First-principles data

Formula  Space group  Case  Functional  Remark  Result  experiment
Heusler Cu2HfAl  Fm-3m  (221) surface  r2SCAN+rVV10  -  surface energy γ 2.27 J/m2  -
AgCuAl2Te4  I-4  -  HSE06  -  computed direct gap Eg^dir 2.13 eV  -
BaFe2S3  Amm2  -  r2SCAN+rVV10  -  computed band gap 0.99 eV  BaFe2S3 (Cmcm): band gap 0.16 eV (Arrhenius fit of resistivity)
ZnBe2Te3  Imm2  -  r2SCAN+rVV10  -  shear modulus μ 36 GPa; Young modulus 89 GPa  -
Ba2Fe2O5  P21  -  r2SCAN  -  density 5.35 g/cm³; E_coh per atom 5.40 eV/atom  -
Y5Ge3  P63/mcm  -  PBE  -  minimum plasma energy ħω_p over all directions 1.57 eV; highest Drude plasma frequency along any direction 1.74 eV; root-mean-square Fermi speed ⟨v_F²⟩^(1/2) 2.17 10⁵ m/s; ρλ product 43.1 10⁻¹⁶ Ω m²; resistivity times electron mean free path along the axis where the product is smallest 33.1 10⁻¹⁶ Ω m²; resistivity scaling figure of merit ρ0 × λ (worst axis) 50.9 10⁻¹⁶ Ω m²  -
PtSiS  Pca21  -  DD-r2SCANH with spin-orbit coupling  -  computed band gap 1.80 eV  -
Ge  P43212  (001) surface, 7.2 Å film, hydrogen-capped  PBE  -  computed band gap 1.44 eV  -
MgBe2N2  P-3m1  -  an independent-particle absorption spectrum (r2SCAN, shifted to HSE06's gap)  -  independent-particle electronic dielectric constant 4.14; zero-frequency birefringence at the independent-particle level 0.068; zero-frequency IPA refractive index n(0) 2.04; Vd 51.9; variation of the optical absorption onset with polarisation 0.35 eV; computed offset of the absorption edge above Eg 1.19 eV  -
Ca2Mg2WSb2O12  C2/m  temperature: 300  Boltzmann equation in PET-MAD, on a structure that the potential relaxed and DFT didn't  -  average phonon thermal conductivity at 300 K from Boltzmann transport with an ML potential 6.01 W/m-K; κph at 300 K along the most thermally conductive direction, from the BTE using a machine learning potential (MLP) 8.07 W/m-K; κL along the lowest-κ direction at 300 K (MLIP, BTE) 2.56 W/m-K; MLIP-based Boltzmann-transport lattice thermal conductivity anisotropy (highest/lowest direction) at 300 K 3.16; isotropic average of κl at 300 K in the absence of isotopic disorder (MLFF-based Boltzmann transport calculation) 6.05 W/m-K; phonon ⟨Γ/ω⟩ at 300 K (MLIP, BTE) 1.9 %  -
MnCrO2(OH)2  Cc  -  PBE+U  -  magnetic moment 0.12 Bohr magnetons per atom  -
KCdSb  P4/nmm  -  r2SCAN  -  density 4.70 g/cm³; energy relative to the most stable decomposition products -78 meV atom⁻¹; E_coh per atom 2.02 eV/atom  -
Cu3GaHfSe4  P-43m  -  HSE06  -  computed direct gap Eg^dir 2.10 eV  -
Cs2RbAgTe2  Cmcm  -  r2SCAN  -  computed band gap 1.37 eV  -
Rb3Ta(O2)4  I-42m  -  r2SCAN  -  computed band gap 3.93 eV  -
W2TcSn  Fm-3m  (111) surface, another cut  r2SCAN+rVV10  perhaps lowered by a distortion  surface energy γ 2.14 J/m2  -